First-principles data

- SnSe2 in R-3m, at 600 K: r2SCAN+rVV10 cubic anharmonic force as a percentage of the harmonic force at classical thermal displacements 24, percentage contribution of four-phonon processes to the scattering of heat-carrying phonons 10, wave-like tunneling share of κ_L in percent 3
- GaScK2Br6 in R-3: r2SCAN+rVV10 valence-band hole effective mass within the ab plane 1.3 m_e, m_h* (∥ c) 1.5 m_e
- LuKO2 in P6_3/mmc, fixed KYO2 cell: DFT (LDA) frequency of the lowest Γ-point optical mode (negative values denote imaginary frequencies) 40.26 cm⁻¹, average high-frequency dielectric constant 3.767, static refractive index n(0) averaged over directions 1.941, birefringence (n_e − n_o) -0.170
- Ni2SnMg in Fm-3m: DFT (r2SCAN) formation energy per atom -0.23 eV per atom
- Ti2TaMoNi2 in P4mm: DFT (PBEsol) (remark: without LO-TO splitting) highest optical phonon frequency at Γ 262 cm⁻¹
- Sn3Rh4Sb in Pm: DFT (r2SCAN) average volume per atom 18.6 Å³ per atom
- rhombohedral perovskite LAO, +2.4% equibiaxial strain in (10-10): PET-MAD-S 1.6 (machine-learned potential) average lattice thermal conductivity at 300 K 7.489 W/(m K), κ_L (⊥ c, 300 K) 6.962 W/(m K), κ_ph ∥ c at 300 K 8.543 W/(m K), mean phonon thermal conductivity κ_ph at 300 K, excluding phonon-isotope scattering 7.493 W/(m K) [measured: unstrained LaAlO3 (R-3c): thermal conductivity 11.5 W/(m K) (295 K, dc heated bar), thermal conductivity 0.32 W/(cm K), or 32 W/(m K) (single crystal, substrate at superconducting YBCO bolometer operating temperature)]
- Sc8GeAs3Se4 in R-3m: DFT (r2SCAN) single-crystal elastic constant C11 162 GPa, single-crystal elastic constant C12 44.6 GPa, single-crystal elastic constant C13 54.8 GPa, single-crystal elastic constant C33 145 GPa, single-crystal elastic constant C44 69.6 GPa, single-crystal elastic constant C14 -16.2 GPa
- Ga2BaB2O7 in Cmcm, absolute temperature 300 K: DFT (r2SCAN) phonon thermal conductivity in the a direction inside one 100 nm grain 2.3 W/(m K), single-grain lattice thermal conductivity κ_l (b axis, 100 nm grain) 2.8 W/(m K), c-axis κ_ph within one 100 nm crystallite 3.6 W/(m K)
- wurtzite aluminum phosphide, absolute temperature 300 K: DFT (r2SCAN) cubic anharmonic force as a percentage of the harmonic force at classical thermal displacements 16, percentage contribution of four-phonon processes to the scattering of heat-carrying phonons 9, wave-like tunneling share of κ_L in percent 0.00
- Mg3(BO3)F3 in P63/m, at 600 K: DFT (r2SCAN) phonon thermal conductivity in the a direction inside one 100 nm grain 3.6 W/(m K), single-grain lattice thermal conductivity κ_l (b axis, 100 nm grain) 3.6 W/(m K), c-axis κ_ph within one 100 nm crystallite 8.9 W/(m K)
- Ca8Mn3N8 in C2/m: DFT (r2SCAN) bulk modulus K 79 GPa